Calculated properties

hexagonal HfMgB4 (No. 191), 1/1 SL | r2SCAN | cell volume per atom: 9.8 Å^3/atom
monoclinic Sc3O4 (No. 12) | r2SCAN | cell volume per atom: 12.0 Å^3/atom
rhombohedral ScTiP2 (No. 166) | r2SCAN+SOC | cell volume per atom: 17.0 Å^3/atom
monoclinic HfZr5Pd6 (No. 12) | r2SCAN | cell volume per atom: 18.5 Å^3/atom
cubic Mg2HfPt (No. 216) | r2SCAN | cell volume per atom: 17.7 Å^3/atom
rhombohedral RbTl2LaI6 (No. 146) | r2SCAN+rVV10 | cell volume per atom: 48.4 Å^3/atom
rhombohedral Ta2BSe2 (No. 166) | r2SCAN+rVV10 | cell volume per atom: 17.4 Å^3/atom
Cu7In (Fm-3m) | r2SCAN-L | cell volume per atom: 13.0 Å^3/atom
orthorhombic Zr2Mn3Fe (No. 40) | r2SCAN | cell volume per atom: 16.0 Å^3/atom
orthorhombic NaZnFe2(PO4)3 (No. 19) | r2SCAN+U | cell volume per atom: 12.3 Å^3/atom [experimental value: volume 12.41 Å³/atom (293 K, diffraction)]
tetragonal Li2La2Pr4Ga (No. 139) | r2SCAN | cell volume per atom: 31.6 Å^3/atom
orthorhombic BaIn4Te7 (No. 31) | r2SCAN+rVV10 | cell volume per atom: 37.2 Å^3/atom
orthorhombic CsCdPuS3 (No. 63) | r2SCAN+rVV10 | cell volume per atom: 29.1 Å^3/atom
reedmergnerite (NaSi3BO8), r²SCAN-relaxed geometry | AFQMC (remark: in a supercell of 26 atoms, carried to the infinite crystal by the RPA) | cell volume per atom: 11.3 Å^3/atom [experimental value: volume 11.33 Å³/atom (diffraction)]
hexagonal CeZnCd (No. 194) | PBEsol | cell volume per atom: 21.2 Å^3/atom
orthorhombic LaBiSnS5 (No. 62) | r2SCAN+rVV10 | cell volume per atom: 25.5 Å^3/atom
trigonal AlBN2 (No. 156), -0.5% (0001) biaxial strain | r2SCAN | cell volume per atom: 8.1 Å^3/atom
K4CuP2 (R-3m) | r2SCAN | cell volume per atom: 33.2 Å^3/atom
orthorhombic GaAl3P2As2 (No. 38) | PET-OMat-S (machine-learned potential) | cell volume per atom: 22.2 Å^3/atom
tetragonal La2Pd3CuSb4 (No. 115) | r2SCAN | cell volume per atom: 22.7 Å^3/atom
Pb2Sn4S3Se3 (P-3m1) | r2SCAN+rVV10 | cell volume per atom: 26.1 Å^3/atom
cubic Sr6PbO8 (No. 225) | r2SCAN | cell volume per atom: 17.7 Å^3/atom
tetragonal PbVO3 (No. 99) | r2SCAN+U | cell volume per atom: 13.7 Å^3/atom [experimental value: volume 13.53 Å³/atom (300 K, diffraction)]
trigonal CsRbMgCrH6 (No. 156), in the ferromagnetic phase | LDA | cell volume per atom: 15.4 Å^3/atom